When a random solid solution of Ge0.067Pb0.933Se (Fm-3m) is calculated with hybrid DFT (HSE06), the calculated bandgap is 0.82 eV.
When LiCu2F5 (C2/c) is calculated with DFT (r2SCAN), the calculated bandgap is 1.23 eV.
When Cs2N2Te (R-3m) is calculated with hybrid DFT (HSE06), the calculated bandgap is 2.28 eV.
When Re2MoSe2Te4 (P3m1) is calculated with hybrid DFT (HSE06), the calculated bandgap is 0.00 eV.
We ran PBEsol+DMFT on orthorhombic CuGeO3 (Pmma) (remark: not the ground state) and found that its calculated bandgap is 3.46 eV. Experiment gives CuGeO3 (Pmma) a band gap of 3.5 eV (orthorhombic chain germanate, optical absorption).
We ran DFT (r2SCAN) on Ni5Cu (P4/mmm) and found that its calculated bandgap is 0.00 eV.
We ran DFT (r2SCAN) on BaCaAu2P2 (P-3m1) and found that its calculated bandgap is 0.00 eV.
When Ni3Ga3Al (R3m) is calculated with DFT (r2SCAN), the calculated bandgap is 0.00 eV.